| Crystal | Symmetry | System | Functional | Average volume per atom [Å3/atom] | lab value |
|---|---|---|---|---|---|
| Zr2TiAg | P4/mmm | - | WC | 19.4 | - |
| cristobalite-type AlPO4 | I-4, #82 | ε_biax = -3% in the (001) plane | PET-OMat-S (machine-learned potential) | 15.4 | unstrained AlPO4 (P3121): volume 12.89 Å³/atom (diffraction) |